Calculated properties

Crystal & Space group & Case & Method & Cell volume per atom [Å³ per atom] & measured \\
\hline
tetradymite (Bi$_{2}$Te$_{2}$S) & R$\bar{3}$m & - & rVV10 & 32.8 & volume 32.29 Å³/atom (diffraction) \\
Ge$_{2}$SnSiO$_{8}$ & P$\bar{1}$ & - & MACE-MPA-0 (machine-learned potential) & 9.9 & - \\
orthorhombic NdFeO$_{3}$ & - & - & r2SCAN+U & 11.9 & volume 11.82 Å³/atom (293 K, diffraction) \\
3R-MoS$_{2}$ & - & (0001) biaxial strain, ε = -0.8% & rev-vdW-DF2 & 17.7 & unstrained MoS2 (R3m): volume 17.68 Å³/atom (diffraction) \\
Pd$_{2}$AuAgSn$_{4}$ & P$\bar{3}$m1 & uniaxial [0001] strain of +1.5% & OFR2 & 21.1 & - \\
NaCd$_{26}$Se$_{26}$At & R3m & - & HSEsol & 28.4 & - \\
Sc$_{3}$RuLi$_{2}$ & P4/mmm & - & PBEsol & 19.6 & - \\
LaNiCu$_{2}$ & R3m & - & PBEsol & 17.4 & - \\
Ti$_{3}$CS & Cmcm & - & r2SCAN & 12.9 & - \\
SrGaTaS$_{5}$ & C2/c & - & r2SCAN & 23.4 & - \\
Al$_{16}$SbAs$_{15}$S$_{48}$ & Cm & - & optB86b-vdW & 21.6 & - \\
half-Heusler LiZnP & - & - & r2SCAN+D4 & 15.3 & volume 16.08 Å³/atom (diffraction) \\